First-principles data

According to r2SCAN meta-GGA, AgScGeS3 (space group Cmcm) has a hole mass (along b) of 0.29 m_e, a hole mass (along a) of 0.85 m_e and a hole mass (along c) of 1.9 m_e.

According to HSE06 + SOC, free holes in CsPO2F2 (caesium difluorophosphate) (space group Pnma) (remark: The holes are so heavy that they may hop rather than move in bands, which the calculation assumes) has a Seebeck coefficient at 300 K (doping 1e+18 per cm³) of 797 μV/K, a Seebeck coefficient at 300 K (doping 1e+19 per cm³) of 598 μV/K, a Seebeck coefficient at 300 K (doping 1e+20 per cm³) of 400 μV/K and a Seebeck coefficient at 300 K (doping 1e+21 per cm³) of 199 μV/K.

According to r2SCAN meta-GGA, Y4Mg3Rh2 (space group P2/m) has a states at the Fermi level per eV per atom of its element (Y 4d) of 1.04 and a states at the Fermi level per eV per atom of its element (Rh 4d) of 0.27.

According to r2SCAN+rVV10, InGaSiSe2 (space group P3m1) has a density of 4.83 g/cm³, an energy above competing phases of 16 meV/atom and a cohesive energy of 3.70 eV/atom.

At the r2SCAN + SOC level, Na2OsO4 (space group P-62m) (remark: The undoped crystal's own electrons and holes change the coefficient by 10 μV/K or more up to 10¹⁹ per cm³ at 600 K and up to 10²⁰ at 900 K, and the second set's often at heavier doping and lower temperature too. Those values hang on the gap, and on giving electrons and holes the same relaxation time. r2SCAN usually makes a gap too narrow. HSE06 gives these bands a gap of 1.79 eV) shows a undoped conductivity over relaxation time (300 K) of 0.00050 ×10¹⁸ per Ω m s, a undoped conductivity over relaxation time (600 K) of 0.19 ×10¹⁸ per Ω m s and a undoped conductivity over relaxation time (900 K) of 1.6 ×10¹⁸ per Ω m s.

At the r2SCAN meta-GGA level, CuSi2P3 (space group Imm2) shows a lowest optical phonon at the zone centre (negative if imaginary) of 97.91 cm⁻¹, a mean lattice thermal conductivity at 300 K of 29.34 W/(m K) and a mean lattice thermal conductivity at 300 K with a single isotope of each element of 29.82 W/(m K).

According to rev-vdW-DF2, a nanosheet of Mo2SSeTe2 (space group C2/m) (1-layer) (remark: doubtful) has a surface electron affinity of 4.67 eV.

At the SOGGA11 level, Cu2WSe5 (space group C2/m) (remark: doubtful: it includes the strain energy of another functional's geometry) shows an energy of formation of 0.06 eV/atom.

At the DFT (PBEsol) level, SrO (space group F-43m) (on the lattice of BaO) (remark: without LO-TO splitting) shows a top optical phonon of 237 cm-1. In the lab, unstrained SrO (Fm-3m) shows a highest zone-centre phonon of 227 cm⁻¹ (infrared dielectric response).

At the r2SCAN meta-GGA level, Hf2Nb3Ge4 (space group Pnma) shows a net moment of 0.00 μB/atom.

According to r2SCAN meta-GGA, PbEuZr2O6 (space group Imm2) has an electron density of states mass of 0.53 m_e, an effective density of conduction states at 300 K of 9.6e+18 per cm³, a distance to the next conduction band of its spin of 0.22 eV, a distance to the conduction bottom of the other spin of 0.11 eV, a hole mass of 42 m_e and a hole density of states mass of 22 m_e.

At the r2SCAN+rVV10 level, La4As3 (space group R-3m) shows a resistivity times mean free path along worst axis of 84.8 ×10⁻¹⁶ Ω m².

According to r2SCAN+rVV10 with HSE06 band edges, a Se monovacancy in CdAlAsSe (space group R3m) (at the allowed chemical potentials that minimize its formation energy) has a formation energy with Fermi level at valence band top (charge +2) of 0.32 eV, a formation energy with Fermi level at valence band top (charge +1) of 1.01 eV, a formation energy with Fermi level at valence band top (charge 0) of 1.11 eV, a formation energy with Fermi level at valence band top (charge -1) of 3.15 eV and a formation energy with Fermi level at valence band top (charge -2) of 5.22 eV.

According to r2SCAN meta-GGA, Y8IrZn2 (space group C2/m) has an electrons per atom (filled shells, Y 4d) of 2.2, a band centre from the Fermi level (filled shells, Y 4d) of -1.50 eV, an electrons per atom (filled shells, Ir 5d) of 8.0, a band centre from the Fermi level (filled shells, Ir 5d) of -2.90 eV, an electrons per atom (filled shells, Zn 3d) of 9.9 and a band centre from the Fermi level (filled shells, Zn 3d) of -7.28 eV.

According to r2SCAN meta-GGA, Ba3Zn2Ge4 (space group C2/m) has an elastic constant (C46) of -4.4 GPa.

According to HSE06 hybrid DFT, SrCaCoF7 (space group Pnma) has a sizes of the largest moments within atomic spheres (Co) of 3.18 μB and a sizes of the largest moments within atomic spheres (F) of 0.14 μB.

According to r2SCAN meta-GGA, NbPt5Zn (space group P4/mmm) has a permittivity at 633 nm (ε1) of 22 and a permittivity at 633 nm (ε2) of 34.

According to r2SCAN meta-GGA, pyrochlore yttrium digermanate has a volume of 11.1 Å³/atom. As measured, Y2Ge2O7 (P43212) has a volume of 13.01 Å³/atom (295 K, diffraction).

At the HSE06 hybrid DFT level, PbZn3Se2STe (space group Cm) shows a mean distance from the Pb site to its 4 nearest neighbours of 2.898 Å.

According to r2SCAN meta-GGA, CrMnRuSn (space group F-43m) has a wavelength (dip in reflectance) of 460 nm and a reflectance (dip in reflectance) of 40 %.

According to SCAN, monoclinic copper difluoride (remark: in its own antiferromagnetic order) has a net moment of 0.00 μB/atom.

According to r2SCAN meta-GGA, MgHf2Ga2 (space group P4/mbm) has a plasma frequency of 2.36 eV, a rms Fermi velocity of 3.45 ×10⁵ m/s, a resistivity times mean free path of 32.7 ×10⁻¹⁶ Ω m², a lowest plasma frequency of 2.34 eV, a highest plasma frequency of 2.40 eV and a resistivity times mean free path along best axis of 31.6 ×10⁻¹⁶ Ω m².

According to r2SCAN meta-GGA, Sc2Ru3Sn (space group P-3m1) has an absorption of a small sphere in water (400 to 700 nm) of 12 μm²/μm³ and an absorption of a small sphere in water (700 to 1350 nm) of 8.8 μm²/μm³.

At the r2SCAN + SOC level, cubic mercury(II) telluride (space group F-43m) (remark: The undoped crystal's own electrons and holes change the coefficient by 10 μV/K or more up to 10¹⁹ per cm³ at 300 K, up to 10¹⁹ at 600 K and up to 10²⁰ at 900 K, and the second set's often at heavier doping and lower temperature too. Those values, of which some even have their sign reversed, hang on the gap, and on giving electrons and holes the same relaxation time. r2SCAN can close a real gap. HSE06 gives these bands no gap) shows a undoped Seebeck coefficient (300 K) of -45 μV/K, a undoped Seebeck coefficient (600 K) of -41 μV/K and a undoped Seebeck coefficient (900 K) of -38 μV/K.

According to r2SCAN meta-GGA, Sc4CS3 (space group Cmmm) has an energy of formation of -1.86 eV/atom.

According to r2SCAN+rVV10, Ca6Bi2AsP (space group P2_1/c) has an electron density of states mass of 0.22 m_e, an effective density of conduction states at 300 K of 2.7e+18 per cm³, a distance to the next conduction band of 0.02 eV, a hole mass of 0.65 m_e, a hole density of states mass of 0.71 m_e and an effective density of valence states at 300 K of 1.5e+19 per cm³.

At the r2SCAN meta-GGA level, Ti2GeSi (space group P2_1/m) shows a states at the Fermi level of 0.24 per eV per atom.

According to r2SCAN meta-GGA, Sc6Ni2N (space group P21/c) has a calculated band gap of 0.00 eV.

According to DFT (PBEsol), Zr2VSi2Ge (space group Cmmm) has a lowest optical phonon at the zone centre (negative if imaginary) of -41.37 cm⁻¹.

According to r2SCAN+rVV10 with HSE06 band edges, orthorhombic LaAsTe (001)/cubic AlP (110) has a valence offset (film less substrate) of 1.32 eV and a conduction offset (film less substrate) of -0.495 eV.

According to HSE06 hybrid DFT, Fe migration by the interstitial mechanism in SiGe (ordered zinc-blende, charge 0, unpaired electrons: 2) (remark: The search reached its limit of time before it had tried every likely hop, so a lower path is likelier than usual) has a migration barrier (in all three dimensions) of 0.82 eV.

At the HSE06 + SOC level, free holes in In3AlP4 (space group P-43m) shows a highest power factor over relaxation time (with a coefficient of at least 100 microvolt per K, 300 K) of 17 ×10¹⁰ W/(m K² s).